{"formula": "TaRh2", "sg": "Cmmm", "case": "(001) biaxial strain, ε = -0.8%", "xc": "DFT-PBEsol", "cell volume per atom [Å³ per atom]": 14.6}
{"formula": "monoclinic InVO4", "sg": "C2/m", "experimental value": "InVO4 (Cmcm): volume 13.53 Å³/atom (diffraction)", "xc": "r²SCAN+rVV10", "cell volume per atom [Å³ per atom]": 13.7}
{"formula": "Co4Pt", "sg": "Immm", "xc": "EAM (force field)", "remark": "without LO-TO splitting", "highest-frequency Γ mode without LO–TO splitting [cm-1]": 291}
{"formula": "cubic GaP(110)/γ-Bi2MoO6(120) junction, lattice match 2", "xc": "r²SCAN+rVV10 with HSE06 band edges", "valence band step from the substrate to the film [eV]": 1.22, "conduction band step from the substrate to the film [eV]": 0.387}
{"formula": "Rb6ZnS4", "sg": "P63mc", "xc": "r²SCAN+rVV10", "formation energy [eV atom⁻¹]": -1.26}
{"formula": "Fe3Co5", "sg": "Im-3m", "xc": "DFT-r2SCAN", "logarithmic derivative of the magnetic moment with respect to volume": 0.30, "bulk modulus [GPa]": 210}
{"formula": "Fe2NiCu", "sg": "P4mm", "xc": "DFT-r2SCAN", "cell volume per atom [Å³ per atom]": 11.4}
{"formula": "LiAgGeF6", "sg": "P-31c", "xc": "r²SCAN shifted to the HSE06 gap", "energy at which direct absorption first reaches 1 per micrometre [eV]": 5.21, "calculated onset–gap separation (E_onset − E_gap) [eV]": 0.59, "energy at which direct absorption first reaches 10 per micrometre [eV]": 8.30, "α_dir(589 nm) [per μm]": 0.00, "photovoltaic efficiency limit of a 0.5 μm film from direct optical transitions [%]": 0.0}
{"formula": "Ta2Co2RuIrZn2", "sg": "P-4m2", "xc": "DFT-r2SCAN", "5d orbital population per Ir atom (occupied states)": 8.1, "Ir 5d-band center vs. EF (occupied states) [eV]": -3.53, "3d orbital population per Zn atom (occupied states)": 9.9, "Zn 3d-band center vs. EF (occupied states) [eV]": -7.24}
{"formula": "ScHfP2", "sg": "R-3m", "xc": "MACE-MPA-0 (machine-learned potential)", "formation energy [eV atom⁻¹]": -1.42}
{"formula": "Mo2NiPt8", "sg": "C2/m", "xc": "DFT-r2SCAN", "ωp [eV]": 3.62, "root mean square (RMS) electron velocity on the Fermi surface [×10⁵ m/s]": 2.93, "interconnect figure of merit ρλ [×10⁻¹⁶ Ω m²]": 12.2, "smallest principal plasma frequency [eV]": 3.04, "max. plasma freq. [eV]": 3.99, "resistivity–mean free path product along the best axis [×10⁻¹⁶ Ω m²]": 10.3}
{"formula": "InS", "sg": "Pnnm", "xc": "DFT-r2SCAN", "energy separation between the two highest valence bands [eV]": 0.51}
{"formula": "fcc Co(110)/tetragonal CdSnAs2(110)", "xc": "r²SCAN+rVV10", "shortest film–substrate distance [Å]": 2.40, "interface dipole [eV]": 0.0514}
{"formula": "In4Ga4Te7I", "sg": "Cm", "case": "near configuration", "xc": "DFT-PBEsol", "shortest I···I pair distance d_min [Å]": 3.937}
{"formula": "CuB0.5Ga0.5Se2", "sg": "I-42d", "case": "random alloy", "xc": "DFT-HSE06", "bandgap calculated with spin–orbit coupling (SOC) [eV]": 1.96}
{"formula": "Cs3F2I", "sg": "P-3m1", "xc": "DFT-PBEsol", "minimum optical phonon frequency ω_min at the Γ point (imaginary modes negative) [cm-1]": 35.68, "average high-frequency dielectric constant": 2.808, "long-wavelength index of refraction (isotropic average)": 1.676, "birefringence n∥ − n⊥ relative to the optic axis": 0.006}
{"formula": "CaNiIn4", "sg": "Cmcm", "xc": "DFT-r2SCAN", "r2SCAN square-wire resistivity ρ (w = 8 nm, T = 300 K, any SOC correction included) [μΩ cm]": 23.3, "r2SCAN Drude scattering time τ of electrons at 300 K, including any SOC correction [fs]": 13.5, "phonon-limited resistivity at 77 K from the Ziman formula (r2SCAN, including any spin-orbit correction) [μΩ cm]": 2.79, "plasma frequency (r2SCAN, with any SOC correction) [eV]": 5.10, "relative increase in electron-phonon resistivity with temperature at 300 K in r²SCAN (spin-orbit correction included, if any) [% per K]": 0.347, "maximum-to-minimum directional resistivity ratio": 2.21}
{"formula": "Sc8AsP3Se4", "sg": "R-3m", "xc": "DFT-r2SCAN", "shear modulus G [GPa]": 62.9, "Young's modulus E [GPa]": 154, "lateral contraction ratio ν": 0.22, "D_calc [g/cm3]": 4.41, "bulk modulus [GPa]": 91.9, "universal elastic anisotropy (AU)": 0.36}
{"formula": "DyMoB4", "sg": "Pbam", "case": "at 300 K", "xc": "DFT-r2SCAN", "upper cut-off frequency enclosing 50% of the integrated spectral thermal conductivity κ(ω) for 100 nm grains [cm-1]": 109, "upper cut-off frequency enclosing 90% of the integrated spectral thermal conductivity κ(ω) for 100 nm grains [cm-1]": 397}
{"formula": "Ba2PbAmO6", "sg": "P-1", "xc": "DFT-r2SCAN", "DOS effective mass md* of the conduction band [m0]": 1.6, "CB effective density of states at 300 K [cm^-3]": 4.9e+19, "splitting between the lowest CB and the next like-spin CB [eV]": 0.58, "energy of the opposite-spin conduction band minimum above the CBM [eV]": 1.15, "effective mass (holes) [m0]": 1.2, "density-of-states mass md* for holes [m0]": 1.3}
{"formula": "C7H11LaN10O6", "sg": "I2_12_12_1", "xc": "r²SCAN+rVV10", "EFG tensor eigenvalue Vzz for La [×10²¹ V/m²]": -11.9, "asymmetry parameter of the electric field gradient at La": 0.97, "unsigned quadrupole coupling constant (QCC) of La [MHz]": 59.3, "highest zero-field quadrupole resonance frequency of the La nuclei [MHz]": 11.4}
{"formula": "PbZrO4", "sg": "Cmmm", "xc": "r²SCAN+rVV10", "cell volume per atom [Å³ per atom]": 13.4}
{"formula": "PdRuCl6", "sg": "C2/m", "xc": "r²SCAN+rVV10", "maximum spin moment within an atomic sphere [Bohr magnetons]": 1.20}
{"formula": "RbMoO3(IO3)", "sg": "Pna2_1", "case": "vacant oxygen site (Vac_O), 4a site at (0.06, 0.52, 0.97)", "xc": "DD-RSH-CAM", "remark": "further charges may be stable", "charge-state transition level (2+/+) referenced to the VBM [eV]": 3.13, "charge-state transition level (2+/+) under the CBM [eV]": 1.99}